DFT results

[r²SCAN] BaAg2Ge2 in I4/mmm: average volume per atom = 23 Å³/atom; vs measured: volume = 22.42 Å³/atom (diffraction)
[r²SCAN] tetragonal La2RhO2 in I4/mmm, tetragonal: enthalpy of formation = -2.3 eV per atom
[r²SCAN] monoclinic Th2Ni3S2 in P2_1/m, monoclinic: crystal density = 9.13 g/cm³, cohesive energy of the solid = 5.73 eV per atom, N(E_F) = 0.464 per eV per atom
[HSE] tetragonal Cs3LiPb5 in I4mm, tetragonal: calculated smallest direct gap = 1.22 eV
[r²SCAN] rhombohedral KY3Zn4Te2 in R3m, rhombohedral: crystal density = 5.18 g/cm³, cohesive energy of the solid = 3.26 eV per atom, N(E_F) = 0.36 per eV per atom
[r²SCAN] B2 LiTl: crystal density = 8.57 g/cm³, E_hull (compound itself excluded from the hull) = -26 meV per atom, cohesive energy of the solid = 2.08 eV per atom, N(E_F) = 0.33 per eV per atom
[r²SCAN+rVV10] monoclinic HgTe2O5 in P2_1, monoclinic: crystal density = 7.09 g/cm³, cohesive energy of the solid = 3.39 eV per atom
[GGA-PBE] tetragonal YC2 in I4/mmm, at 12 GPa: density of states within about 0.2 eV of the Fermi energy = 0.242 states/eV per atom, mean Fermi velocity ⟨v_F⟩ = 9.766 10⁵ m/s